DFT results

At the DFT (r2SCAN) level, tetragonal TiPt8 (space group I4/mmm) shows a G of 91.3 GPa, an E of 246 GPa, a Poisson ratio (ν) of 0.35, a ρ of 19.6 g/cm^3, a hydrostatic bulk modulus of 266 GPa and an elastic anisotropy index Aᵁ of 0.32.
At the DFT (r2SCAN) level, orthorhombic AgBF4 (silver(I) tetrafluoroborate) (space group Pnma) shows a G of 11.5 GPa, an E of 31.5 GPa, a Poisson ratio (ν) of 0.38, a ρ of 4.58 g/cm^3, a hydrostatic bulk modulus of 42.3 GPa and an elastic anisotropy index Aᵁ of 0.55.
According to DFT (r2SCAN), tetragonal BeCN2 (space group I-4m2) has a G of 39.3 GPa, an E of 107 GPa, a Poisson ratio (ν) of 0.36, a ρ of 2.15 g/cm^3, a hydrostatic bulk modulus of 111 GPa and an elastic anisotropy index Aᵁ of 9.8.
According to r²SCAN+U, triclinic CrZr2O6 (space group P-1) has a G of 109 GPa and an E of 281 GPa.
At the DFT (r2SCAN) level, orthorhombic KCd(OCN)3 (space group Pnma) shows a G of 6.7 GPa, an E of 18.6 GPa, a Poisson ratio (ν) of 0.39, a ρ of 2.73 g/cm^3, a hydrostatic bulk modulus of 27.6 GPa and an elastic anisotropy index Aᵁ of 3.8. Experiment gives it a density of 2.65 g/cm³.
At the DFT (r2SCAN) level, tetragonal CaRuGe (space group P4/nmm) shows a G of 42 GPa and an E of 106 GPa.
At the DFT (r2SCAN) level, tetragonal CaRu2GeSi (space group I4mm) shows a G of 65.0 GPa, an E of 165 GPa, a Poisson ratio (ν) of 0.27, a ρ of 6.54 g/cm^3, a hydrostatic bulk modulus of 117 GPa and an elastic anisotropy index Aᵁ of 0.29.
At the DFT (r2SCAN) level, monoclinic BaGaF5 (space group P21) shows a G of 22.2 GPa, an E of 58.2 GPa, a Poisson ratio (ν) of 0.31, a ρ of 5.10 g/cm^3, a hydrostatic bulk modulus of 47.7 GPa and an elastic anisotropy index Aᵁ of 0.63.
According to DFT (r2SCAN), skutterudite Ge3Ir2S3 has a G of 87.3 GPa, an E of 215 GPa, a Poisson ratio (ν) of 0.23, a ρ of 8.01 g/cm^3, a hydrostatic bulk modulus of 134 GPa and an elastic anisotropy index Aᵁ of 0.03. Experimentally, IrGe1.5S1.5 (alloy, skutterudite-type) has a density of 8.12 g/cm³ (298 K, X-ray diffraction).
At the r²SCAN+rVV10 level, triclinic Pt3Ge4IrSe4 (space group P1) shows a G of 61 GPa and an E of 160 GPa.
According to r²SCAN+rVV10, orthorhombic In2SnBi (space group Pmmn) has a G of 24.3 GPa, an E of 63.0 GPa, a Poisson ratio (ν) of 0.30, a ρ of 8.29 g/cm^3, a hydrostatic bulk modulus of 51.4 GPa and an elastic anisotropy index Aᵁ of 1.1.
At the r²SCAN+U level, Ba3Mn2HfO9 (space group P63/mmc) shows a G of 88.9 GPa, an E of 222 GPa, a Poisson ratio (ν) of 0.25, a ρ of 7.04 g/cm^3, a hydrostatic bulk modulus of 146 GPa and an elastic anisotropy index Aᵁ of 0.07.
At the DFT (r2SCAN) level, YPdF6 (space group P-1) shows a G of 16.4 GPa, an E of 38.4 GPa, a Poisson ratio (ν) of 0.17, a ρ of 4.33 g/cm^3, a hydrostatic bulk modulus of 14.2 GPa and an elastic anisotropy index Aᵁ of 7.0.
At the DFT (r2SCAN) level, LaIn2Ge (space group P4mm) shows a G of 34.9 GPa, an E of 87.0 GPa, a Poisson ratio (ν) of 0.24, a ρ of 6.98 g/cm^3, a hydrostatic bulk modulus of 55.5 GPa and an elastic anisotropy index Aᵁ of 0.61.
At the r²SCAN+rVV10 level, rhombohedral InSbTe2 (space group R-3m) shows a G of 25.3 GPa, an E of 62.6 GPa, a Poisson ratio (ν) of 0.24, a ρ of 6.52 g/cm^3, a hydrostatic bulk modulus of 39.5 GPa and an elastic anisotropy index Aᵁ of 3.4.
According to r²SCAN+U, triclinic BaVO3 (space group P1) has a G of 70.8 GPa, an E of 178 GPa, a Poisson ratio (ν) of 0.25, a ρ of 6.02 g/cm^3, a hydrostatic bulk modulus of 121 GPa and an elastic anisotropy index Aᵁ of 0.30.
At the DFT (r2SCAN) level, cubic Sc2RuIn (space group Fm-3m) shows a G of 35 GPa and an E of 96 GPa.
According to DFT (r2SCAN), monoclinic Y3Ru2Ga4 (space group C2/m) has a G of 49.3 GPa, an E of 127 GPa, a Poisson ratio (ν) of 0.29, a ρ of 6.93 g/cm^3, a hydrostatic bulk modulus of 99.7 GPa and an elastic anisotropy index Aᵁ of 1.1.
According to DFT (r2SCAN), Ti3GaN (space group Cmcm) has a G of 114 GPa, an E of 278 GPa, a Poisson ratio (ν) of 0.22, a ρ of 5.58 g/cm^3, a hydrostatic bulk modulus of 166 GPa and an elastic anisotropy index Aᵁ of 0.23.
According to DFT (r2SCAN), Eu5Sn3H (space group I4/mcm) has a G of 25.9 GPa, an E of 63.0 GPa, a Poisson ratio (ν) of 0.22, a ρ of 6.90 g/cm^3, a hydrostatic bulk modulus of 36.3 GPa and an elastic anisotropy index Aᵁ of 0.52.
At the DFT (r2SCAN) level, rhombohedral Li2(BH4)(NH2) (space group R-3) shows a G of 8.4 GPa, an E of 21.4 GPa, a Poisson ratio (ν) of 0.27, a ρ of 0.84 g/cm^3, a hydrostatic bulk modulus of 14.1 GPa and an elastic anisotropy index Aᵁ of 0.70.
According to DFT (r2SCAN), orthorhombic Ba2Ge (space group Pnma) has a G of 12.5 GPa, an E of 31.8 GPa, a Poisson ratio (ν) of 0.28, a ρ of 4.92 g/cm^3, a hydrostatic bulk modulus of 23.5 GPa and an elastic anisotropy index Aᵁ of 0.32.
According to r²SCAN+U, CrTaO4 (space group C2/m) has a G of 77.6 GPa, an E of 205 GPa, a Poisson ratio (ν) of 0.32, a ρ of 6.58 g/cm^3, a hydrostatic bulk modulus of 189 GPa and an elastic anisotropy index Aᵁ of 1.1. When CrTaO4 (alloy, P42/mnm) is measured, the shear modulus is 107 GPa, the Young's modulus is 268 GPa and the bulk modulus is 181 GPa.
At the DFT (r2SCAN) level, Rh2IrPt (space group P4/mmm) shows a G of 159 GPa, an E of 405 GPa, a Poisson ratio (ν) of 0.28, a ρ of 17.3 g/cm^3, a hydrostatic bulk modulus of 300 GPa and an elastic anisotropy index Aᵁ of 0.17.
At the DFT (r2SCAN) level, MgZn2As2 (space group P-3m1) shows a G of 36 GPa and an E of 92 GPa.
According to DFT (r2SCAN), La3Ag4P4O2 (space group I4/mmm) has a G of 38.4 GPa, an E of 99.7 GPa, a Poisson ratio (ν) of 0.30, a ρ of 6.69 g/cm^3, a hydrostatic bulk modulus of 81.1 GPa and an elastic anisotropy index Aᵁ of 0.28.
At the DFT (r2SCAN) level, cubic ErMnNi4 (space group F-43m) shows a G of 64.7 GPa, an E of 170 GPa, a Poisson ratio (ν) of 0.31, a ρ of 9.48 g/cm^3, a hydrostatic bulk modulus of 153 GPa and an elastic anisotropy index Aᵁ of 0.11.
At the DFT (r2SCAN) level, tetragonal ZrSnTe (space group P4/nmm) shows a G of 58.1 GPa, an E of 143 GPa, a Poisson ratio (ν) of 0.23, a ρ of 7.61 g/cm^3, a hydrostatic bulk modulus of 88.3 GPa and an elastic anisotropy index Aᵁ of 0.20. Experimentally, ZrSnTe (P4/nmm) has a density of 7.826 g/cm³ (tetragonal, calculated from X-ray cell).
According to DFT (r2SCAN), tetragonal SrCa3Ag4 (space group P4/mmm) has a G of 15.5 GPa, an E of 40.8 GPa, a Poisson ratio (ν) of 0.32, a ρ of 5.07 g/cm^3, a hydrostatic bulk modulus of 37.4 GPa and an elastic anisotropy index Aᵁ of 0.10.
At the DFT (r2SCAN) level, Sc2MnAl (space group P4/mmm) shows a G of 46.5 GPa, an E of 115 GPa, a Poisson ratio (ν) of 0.24, a ρ of 3.68 g/cm^3, a hydrostatic bulk modulus of 72.5 GPa and an elastic anisotropy index Aᵁ of 1.8.
According to r²SCAN+rVV10, orthorhombic K4Au2BiSb (space group Amm2) has a G of 8.8 GPa, an E of 22.9 GPa, a Poisson ratio (ν) of 0.31, a ρ of 5.45 g/cm^3, a hydrostatic bulk modulus of 18.8 GPa and an elastic anisotropy index Aᵁ of 2.4.
According to DFT (r2SCAN), VNiRuRh (space group Pmmm) has a G of 142 GPa, an E of 363 GPa, a Poisson ratio (ν) of 0.28, a ρ of 10.3 g/cm^3, a hydrostatic bulk modulus of 273 GPa and an elastic anisotropy index Aᵁ of 0.83.